Laboratory data

When LiNbO3 (R3c, hexagonal axes, Z = 6, 293 K, diffraction) is measured, the cell volume V is 318.2 Å³, or 10.61 Å³ per atom. When UMoC2 (Pnma, Z = 4, 295 K, neutron powder diffraction) is measured, the cell volume V is 199.3 Å³, or 12.45 Å³ per atom. When GaFe2Ni (Fm-3m, Z = 4, diffraction) is measured, the cell volume V is 193.1 Å³, or 12.07 Å³ per atom. When Li2CdGeO4 (Pmn21, 16 atoms per cell, diffraction) is measured, the cell volume V is 186.3 Å³, or 11.65 Å³ per atom. Researchers measured YIn3 (Pm-3m, Z = 1) and found that its cell volume V is 96.89 Å³, or 24.22 Å³ per atom. When V3Pb5ClO12 (P63/m, Z = 2, diffraction) is measured, the cell volume V is 678.7 Å³, or 16.16 Å³ per atom. When HgCN5H2 (P21/c, Z = 4, 298 K, diffraction) is measured, the cell volume V is 436.9 Å³, or 12.14 Å³ per atom. Researchers measured HfS2 (1T layered, P-3m1, 3 atoms per cell) and found that its cell volume V is 66.87 Å³, or 22.29 Å³ per atom.